Simulation summary

Crystal  Space group  Case  Theory  Calculated smallest direct gap [eV]  experiment
AgGaO2 (silver gallium oxide)  Pna21  (010) surface, 10.6 Å thin film  HSE06  2.039  bulk AgGaO2 (Pna21): band gap = 2.2 eV (powder)